First-principles data

[r2SCAN+U] Ta2CrSr3O9 in P-3m1: computed whole band gap of the insulating spin = 3.09 eV
[r2SCAN with HSE06 band edges] beta-TiBa2O4, interstitial Ti (Ti_i): transition level above valence band (+1/0) = 4.75 eV, transition level below conduction band (+1/0) = 0.99 eV, transition level above valence band (0/-1) = 4.95 eV, transition level below conduction band (0/-1) = 0.78 eV, transition level above valence band (-1/-2) = 5.45 eV, transition level below conduction band (-1/-2) = 0.29 eV
[HSE06 hybrid DFT] CrAgP2S6 in R3: computed least direct gap = 2.13 eV [experimental value: CrAgP2S6 (P2/c): optical gap 1.32 eV (300 K, absorption onset from transmission and reflection)]
[r2SCAN+rVV10 with HSE06 band edges] orthorhombic BaTiO3(010) on top of monoclinic Bi2In4S9(001): valence offset (film less substrate) = -1.77 eV
[r2SCAN meta-GGA] Ga6Pt3Sr in P2_1/m: nearest neighbours (Pt–Ga) = 2.45 Å, nearest neighbours (Sr–Ga) = 3.18 Å
[r2SCAN+rVV10] a-Ta2O5–Ga2O3 (65 mol% Ta2O5, 35 mol% Ga2O3) (remark: a learned potential made the glass): harmonic heat capacity (500 K) = 0.391 J/(g K), harmonic heat capacity (600 K) = 0.405 J/(g K)
[HSE06+D3] ZrPt2S6 in C2/m, -0.5% uniaxial strain along [010]: computed smallest direct gap = 1.967 eV, energy relative to the unstrained cell = 0.288 meV/atom, uniaxial stress, positive in tension = -0.855 GPa
[HSE06 hybrid DFT] SbBO3 in Cc: electronic permittivity = 3.45, refractive index = 1.86, birefringence = 0.147, reflectance below the gap = 0.090, electronic polarisability = 7.33 Å³ per formula unit
[r2SCAN+SOC] Al4CoLa in Pmma, free holes (remark: The undoped crystal's own electrons and holes change the coefficient by 10 μV/K or more up to 10²⁰ per cm³ at 300 K, up to 10²¹ at 600 K and up to 10²¹ at 900 K, and the second set's often at heavier doping and lower temperature too. Those values, of which some even have their sign reversed, hang on the overlap, and on giving electrons and holes the same relaxation time. HSE06 gives these bands no gap): Seebeck coefficient at 900 K (doping 1e+18 per cm³) = -8 μV/K, Seebeck coefficient at 900 K (doping 1e+19 per cm³) = -8 μV/K, Seebeck coefficient at 900 K (doping 1e+20 per cm³) = -5 μV/K, Seebeck coefficient at 900 K (doping 1e+21 per cm³) = 22 μV/K
[r2SCAN+SOC] InSbO4 in P21/c: undoped Seebeck coefficient (best conducting, 900 K) = -779 μV/K, undoped Seebeck coefficient (second, 900 K) = -744 μV/K, undoped Seebeck coefficient (third, 900 K) = -851 μV/K
[optB86b-vdW] FeNbSb half-Heusler: lattice constant a = 5.922 Å [experimental value: a = 5.953 Å (polycrystal, X-ray diffraction)]
[r2SCAN meta-GGA] La4Ti3O12 in R-3, at 600 K: cubic forces at classical thermal displacements percent of harmonic = 19, four phonon percent of heat carrying phonons scattering = 21, tunnelling percent of conductivity = 50
[r2SCAN+rVV10] ScBa2P2 in Ibam: bulk modulus = 46 GPa
[B1WC] InLiAs in P-3m1, in the LiInP lattice: computed band gap = 0.8 eV
[r2SCAN+rVV10] Sc4LaTe6 in Cmcm: states at the Fermi level per eV per atom of its element (La 5d) = 0.23, states at the Fermi level per eV per atom of its element (La 4f) = 0.099, states at the Fermi level per eV per atom of its element (Sc 3d) = 1.12, states at the Fermi level per eV per atom of its element (Te 5s) = 0.004, states at the Fermi level per eV per atom of its element (Te 5p) = 0.056
[DFT-LDA] SbTeSe3 in P21/m, at 6 GPa: density of states within about 0.2 eV of the Fermi level = 0.171 states/eV per atom